Simulation summary

crystal  symmetry  system  method  remark  result  experimental value
Sc<sub>3</sub>FeC<sub>4</sub>  Immm  -  DFT (r2SCAN)  -  formation energy relative to the convex hull 0.0 meV/atom; energy of cohesion 6.40 eV per atom; Fermi-level density of states 0.25 per eV per atom; bare linear specific-heat coefficient γ<sub>b</sub> 4.72 mJ/(mol K²); density 4.42 g/cm³  Sommerfeld coefficient 16.96 mJ/(mol K²) (from C/T vs T^2 fit between 7 and 14 K, specific heat)
Pt<sub>5</sub>NiCu<sub>6</sub>(001) slab  Immm  11.4 Å thick film  PBEsol+DMFT  -  electronic specific-heat coefficient γ 26.71 mJ/(mol K²)  -
BiSbP  P-1  -  r2SCAN+rVV10  -  formation energy relative to the convex hull 93 meV/atom; energy of cohesion 2.88 eV per atom; Fermi-level density of states 0.17 per eV per atom; bare linear specific-heat coefficient γ<sub>b</sub> 1.23 mJ/(mol K²); density 6.97 g/cm³; formation energy with SOC 0.100 eV per atom  -
CaNb<sub>2</sub>Al<sub>4</sub>  I4/mmm  -  DFT (r2SCAN)  -  formation energy relative to the convex hull 72 meV/atom; energy of cohesion 4.51 eV per atom; Fermi-level density of states 0.77 per eV per atom; bare linear specific-heat coefficient γ<sub>b</sub> 12.74 mJ/(mol K²); density 4.21 g/cm³  -
amorphous Ge22Se55Te23  -  -  r2SCAN+rVV10  a learned potential made the glass  phonon contribution to the entropy at 300 K 5.16 k_B per atom; zero-point energy 25.5 meV/atom  -
LuCu<sub>6</sub>Ta<sub>7</sub>O<sub>22</sub>  C2  -  r2SCAN+U, harmonic, at constant volume  -  phonon heat capacity at 298 K in the harmonic approximation (r2SCAN+U) 695 J/(mol K)  -
Y5Co2Ge  I4/mcm  -  DFT (r2SCAN)  -  formation energy relative to the convex hull 50 meV/atom; energy of cohesion 4.56 eV per atom; Fermi-level density of states 0.59 per eV per atom; bare linear specific-heat coefficient γ<sub>b</sub> 11.12 mJ/(mol K²); density 5.54 g/cm³  -
TiC  I4/mmm  -  PBEsol+DMFT  -  electronic specific-heat coefficient γ 0.680 mJ/(mol K²)  TiC (B1 (NaCl type), Fm-3m): Sommerfeld coefficient 0.51 mJ/(mol K²)
Sc<sub>2</sub>Co<sub>3</sub>Ge<sub>5</sub>  C2/c  -  DFT (r2SCAN)  -  formation energy relative to the convex hull 14 meV/atom; energy of cohesion 4.59 eV per atom; Fermi-level density of states 0.35 per eV per atom; bare linear specific-heat coefficient γ<sub>b</sub> 8.2 mJ/(mol K²); density 6.96 g/cm³  -
CdCrO<sub>4</sub>  Cmcm  -  DFT (r2SCAN)  -  phonon entropy S<sub>ph</sub>(50 K) 13.8 J/(mol K); phonon entropy S<sub>ph</sub>(100 K) 42.0 J/(mol K); phonon entropy S<sub>ph</sub>(200 K) 93.6 J/(mol K); phonon entropy S<sub>ph</sub>(298 K) 133.8 J/(mol K); phonon entropy S<sub>ph</sub>(600 K) 220.8 J/(mol K); phonon entropy S<sub>ph</sub>(1000 K) 292.2 J/(mol K)  -
YAlC  Cmcm  element: C  a learned potential, harmonic, at constant volume, without any electrons' part, on a structure that the potential relaxed and DFT didn't  -  constant-volume heat capacity C<sub>V</sub> at 298 K (MLIP, harmonic approximation) 60.0 J/(mol K)  -
Ru<sub>2</sub>CuZn  P4mm  -  DFT (r2SCAN)  -  formation energy relative to the convex hull 71 meV/atom; energy of cohesion 4.49 eV per atom; Fermi-level density of states 0.47 per eV per atom; bare linear specific-heat coefficient γ<sub>b</sub> 4.40 mJ/(mol K²); density 10.54 g/cm³  -
non-crystalline La<sub>2</sub>O<sub>3</sub>-Ga<sub>2</sub>O<sub>3</sub>-Nb<sub>2</sub>O<sub>5</sub> (molar ratio 43:37:20)  -  -  r2SCAN+rVV10  a learned potential made the glass  phonon contribution to the entropy at 300 K 2.69 k_B per atom; zero-point energy 62.5 meV/atom  -
MnPd<sub>3</sub>Zn<sub>2</sub>  Cmmm  -  DFT (r2SCAN)  -  formation energy relative to the convex hull 6 meV/atom; energy of cohesion 3.65 eV per atom; Fermi-level density of states 0.20 per eV per atom; bare linear specific-heat coefficient γ<sub>b</sub> 2.82 mJ/(mol K²); density 9.83 g/cm³  -
Ga<sub>7</sub>B<sub>3</sub>  P2<sub>1</sub>/m  -  a learned potential, harmonic, at constant volume, without any electrons' part, on a structure that the potential relaxed and DFT didn't  -  constant-volume heat capacity C<sub>V</sub> at 298 K (MLIP, harmonic approximation) 200 J/(mol K)  -
Hf2Ni21B6  Fm-3m  -  r2SCAN, quasi-harmonic to first order, at constant pressure, with the electrons' part, if any  -  r2SCAN isobaric heat capacity at 300 K 644 J/(mol K)  -
Sc<sub>2</sub>Pt<sub>3</sub>AuSi<sub>4</sub>  P-4m2  -  DFT (r2SCAN)  -  formation energy relative to the convex hull 50 meV/atom; energy of cohesion 5.59 eV per atom; Fermi-level density of states 0.36 per eV per atom; bare linear specific-heat coefficient γ<sub>b</sub> 8.5 mJ/(mol K²); density 9.83 g/cm³; formation energy with SOC -0.874 eV per atom  -
Ca<sub>6</sub>PdO<sub>8</sub>  Fm-3m  -  DFT (r2SCAN)  -  heat capacity at constant volume (50 K) 26 J/(mol K); heat capacity at constant volume (100 K) 110 J/(mol K); heat capacity at constant volume (200 K) 244 J/(mol K); heat capacity at constant volume (298 K) 304 J/(mol K); heat capacity at constant volume (600 K) 354 J/(mol K); heat capacity at constant volume (1000 K) 368 J/(mol K)  -
Ba<sub>2</sub>Ge<sub>3</sub>  Imm2  -  DFT (r2SCAN)  -  formation energy relative to the convex hull 105 meV/atom; energy of cohesion 3.71 eV per atom; Fermi-level density of states 0.45 per eV per atom; bare linear specific-heat coefficient γ<sub>b</sub> 5.30 mJ/(mol K²); density 5.10 g/cm³  -
HfRh<sub>4</sub>Zn<sub>2</sub>Ga  P4/mmm  -  DFT (r2SCAN)  -  formation energy relative to the convex hull 0.0 meV/atom; energy of cohesion 5.05 eV per atom; Fermi-level density of states 0.20 per eV per atom; bare linear specific-heat coefficient γ<sub>b</sub> 3.76 mJ/(mol K²); density 11.56 g/cm³; formation energy with SOC -0.810 eV per atom  -
Ba<sub>4</sub>AuAsO  Cmcm  -  r2SCAN+rVV10  -  formation energy relative to the convex hull 54 meV/atom; energy of cohesion 4.14 eV per atom; Fermi-level density of states 0.32 per eV per atom; bare linear specific-heat coefficient γ<sub>b</sub> 5.25 mJ/(mol K²); density 6.11 g/cm³; formation energy with SOC -1.482 eV per atom  -
CaMg<sub>2</sub>Ge<sub>2</sub>  I4/mmm  -  DFT (r2SCAN)  -  formation energy relative to the convex hull 44 meV/atom; energy of cohesion 3.13 eV per atom; Fermi-level density of states 0.28 per eV per atom; bare linear specific-heat coefficient γ<sub>b</sub> 3.30 mJ/(mol K²); density 3.51 g/cm³  -
HfTi<sub>2</sub>Ga  P4/mmm  -  PBEsol+DMFT  -  electronic specific-heat coefficient γ 9.372 mJ/(mol K²)  -
amorphous Si33Se67  -  -  r2SCAN+rVV10  a learned potential made the glass  phonon contribution to the entropy at 300 K 4.16 k_B per atom; zero-point energy 39.8 meV/atom  -
InGaSe2  Pmn21  -  PET-OMAD-S (machine-learned potential)  -  minimum optical phonon frequency ω<sub>min</sub> at the Γ point (imaginary modes negative) 39.30 1/cm; linear CTE α<sub>avg</sub> (300 K) 5.193 10⁻⁶/K; average Grüneisen parameter at 300 K 0.180; C<sub>p</sub> at 300 K 95.80 J/(mol K); absolute entropy at 298.15 K 160.00 J/(mol K)  -
V3Mo2Cr  Cmmm  -  DFT (r2SCAN)  -  formation energy relative to the convex hull 42 meV/atom; energy of cohesion 4.85 eV per atom; Fermi-level density of states 0.79 per eV per atom; bare linear specific-heat coefficient γ<sub>b</sub> 11.22 mJ/(mol K²); density 7.93 g/cm³  -
pyrochlore La<sub>2</sub>Hf<sub>2</sub>O<sub>7</sub>  -  element: La  r2SCAN, harmonic  -  upper edge divided by lower edge of the lowest-frequency gap in the r2SCAN phonon spectrum (set to 1 without a gap) 1.06; r2SCAN-calculated energy of zero-point motion 57.3 meV/atom; vib. entropy (298 K, r2SCAN) 255 J/(mol K); average vibrational frequency of La (r2SCAN) 129 1/cm; ⟨F⟩_La (r²SCAN) 187 N/m; 1D u<sub>rms</sub>(La) at 0 K (r2SCAN) 0.0351 Å  standard entropy 246.9 J/(mol K) (298.15 K, adiabatic calorimetry)
La<sub>2</sub>Co<sub>3</sub>NiAs<sub>4</sub>  P-4m2  -  DFT (r2SCAN)  -  formation energy relative to the convex hull 51 meV/atom; energy of cohesion 4.61 eV per atom; Fermi-level density of states 0.44 per eV per atom; bare linear specific-heat coefficient γ<sub>b</sub> 10.3 mJ/(mol K²); density 8.03 g/cm³  -
LaY<sub>2</sub>C<sub>6</sub>  C2/m  -  DFT (r2SCAN)  -  formation energy relative to the convex hull 46 meV/atom; energy of cohesion 6.77 eV per atom; Fermi-level density of states 0.28 per eV per atom; bare linear specific-heat coefficient γ<sub>b</sub> 5.85 mJ/(mol K²); density 4.80 g/cm³  -
Ca3Pd3Zn2  Cmcm  -  DFT (r2SCAN)  -  formation energy relative to the convex hull 36 meV/atom; energy of cohesion 3.33 eV per atom; Fermi-level density of states 0.36 per eV per atom; bare linear specific-heat coefficient γ<sub>b</sub> 6.88 mJ/(mol K²); density 5.62 g/cm³  -
Hf<sub>6</sub>PdC<sub>4</sub>  Cmcm  -  DFT (r2SCAN)  -  formation energy relative to the convex hull 2 meV/atom; energy of cohesion 7.57 eV per atom; Fermi-level density of states 0.27 per eV per atom; bare linear specific-heat coefficient γ<sub>b</sub> 7.2 mJ/(mol K²); density 12.71 g/cm³; formation energy with SOC -0.958 eV per atom  -
Ti<sub>4</sub>NiRu  P4/mmm  -  DFT (r2SCAN)  -  formation energy relative to the convex hull 17 meV/atom; energy of cohesion 5.36 eV per atom; Fermi-level density of states 0.77 per eV per atom; bare linear specific-heat coefficient γ<sub>b</sub> 10.92 mJ/(mol K²); density 6.57 g/cm³  -